First-principles data

Crystal, Space group, Case, Theory, Remark, Result, experiment
AgBrCl, -, "Va(Br)[0] center in a sheet, vs. pure elements, 36 atoms/cell", HSE06, doubtful: it includes the strain energy of another functional's geometry, defect formation energy 0.03 eV, -
Y3RuN, "Cmcm, No. 63", -, r²SCAN, -, plasma frequency 2.28 eV; rms Fermi velocity 3.14 ×10⁵ m/s; resistivity times mean free path 31.4 ×10⁻¹⁶ Ω m²; lowest plasma frequency 1.40 eV; highest plasma frequency 2.79 eV; resistivity times mean free path along best axis 23.0 ×10⁻¹⁶ Ω m², -
Fe2Pd3Ag, P4/mmm, -, r²SCAN, -, states at the Fermi level per eV per atom of its element (Fe 3d) 1.13; states at the Fermi level per eV per atom of its element (Pd 4d) 0.30; states at the Fermi level per eV per atom of its element (Ag 4d) 0.078, -
Li3Sr2C6O6N6F, "P63/m, No. 176", -, r²SCAN, -, r2SCAN gap without the coupling 4.55 eV, -
Rb3V5O14, "P31m, No. 157", -, r²SCAN, -, bulk modulus 42 GPa, -
ZrPt3 on Ge(001), -, -, r2SCAN with HSE06 band edges, this method failed its lab check, electron barrier 0.53 eV; hole barrier 0.13 eV, -
AlGaN2 (10-10) contacted by Ta2C, -, -, r²SCAN, -, interface energy 0.78 J/m², -
chalcopyrite CuGaS2, -, p-type transport, HSE06 + SOC, -, Seebeck coefficient at 900 K (doping 1e+18 per cm³) 738 μV/K; Seebeck coefficient at 900 K (doping 1e+19 per cm³) 540 μV/K; Seebeck coefficient at 900 K (doping 1e+20 per cm³) 345 μV/K; Seebeck coefficient at 900 K (doping 1e+21 per cm³) 168 μV/K, -
RuFe2Al3, "P4/mmm, No. 123", -, RPA@PBEsol, doubtful: it includes the strain energy of another functional's geometry, energy of formation -0.37 eV/atom, -
MgScNO, "Pbcm, No. 57", under 1.5 GPa pressure, r²SCAN, -, volume 12.2 Å³/atom, -
tellurite (TeO2), -, O(i) center, r2SCAN+rVV10 with HSE06 band edges, further charges may be stable, transition level above valence band (0/-2) 1.91 eV; transition level below conduction band (0/-2) 1.39 eV, -
Cu2TeS3, Cc, -, r²SCAN, -, field gradient Vzz (Te) -30.6 ×10²¹ V/m²; field gradient's asymmetry (Te) 0.19, -
Ba2ZnReO6, "Fm-3m, No. 225", -, r2SCAN shifted to the HSE06 gap, -, refractive index at long wavelengths 3.18; electronic permittivity 10.1; refractive index at 589 nm 0.02; onset of direct absorption at 1 per μm 1.39 eV; calculated onset above band gap 0.03 eV; onset of direct absorption at 10 per μm 1.39 eV, -
Sc(OH)I2·5H2O, "P-1, No. 2", -, r2SCAN+rVV10, -, field gradient Vzz (Sc) 3.12 ×10²¹ V/m²; field gradient's asymmetry (Sc) 0.30; quadrupole coupling size (Sc) 16.6 MHz; highest NQR line (Sc) 3.52 MHz, -
InPS4, "I-4, No. 82", -, optB88-vdW, -, calculated band gap 2.15 eV, band gap = 3.44 eV
Rh4Ir5, "Immm, No. 71", -, r²SCAN, -, reflectance (450 nm) 77 %; reflectance (550 nm) 78 %; reflectance (633 nm) 78 %; reflectance (650 nm) 78 %, -
AuGeAs2, "I-42d, No. 122", -, r²SCAN, -, mean Bader charge (Au) -0.24 e; mean Bader charge (Ge) 0.45 e; mean Bader charge (As) -0.10 e, -
Ca2CoVO6, "P21/m, No. 11", -, r2SCAN+U shifted to the HSE06 gap, -, refractive index at 589 nm (at 21° from a) 2.69; refractive index at 589 nm (at 21° from c) 2.72; refractive index at 589 nm (along b) 2.91, -
LiNb2O5 (100), "Cc, No. 9", -, r²SCAN, -, surface energy 0.71 J/m2, -
TiZn2, "Fd-3m, No. 227", -, r²SCAN, -, energy of formation -0.29 eV/atom, -
Sc2Mg2PdPt2Zn, "P-4m2, No. 115", -, r²SCAN, -, plasma frequency 5.46 eV; rms Fermi velocity 6.21 ×10⁵ m/s; resistivity times mean free path 10.8 ×10⁻¹⁶ Ω m²; lowest plasma frequency 5.42 eV; highest plasma frequency 5.53 eV; resistivity times mean free path along best axis 10.4 ×10⁻¹⁶ Ω m², -
Ti3O3N2, "Cmcm, No. 63", Ti(i) center, HSE06, -, transition level above valence band (+4/+3) 1.76 eV; transition level below conduction band (+4/+3) 0.97 eV; transition level above valence band (+3/+2) 2.27 eV; transition level below conduction band (+3/+2) 0.46 eV, -
Pt5AlSi, "P4/mmm, No. 123", -, r²SCAN, -, states at Fermi level with spin-orbit coupling 0.44 per eV per atom; cohesive energy with spin-orbit coupling 5.56 eV/atom, -
Y6As5, "C2/m, No. 12", -, r2SCAN+rVV10, -, absorption of a small sphere in water (400 to 700 nm) 13 μm²/μm³; absorption of a small sphere in water (700 to 1350 nm) 7.2 μm²/μm³, -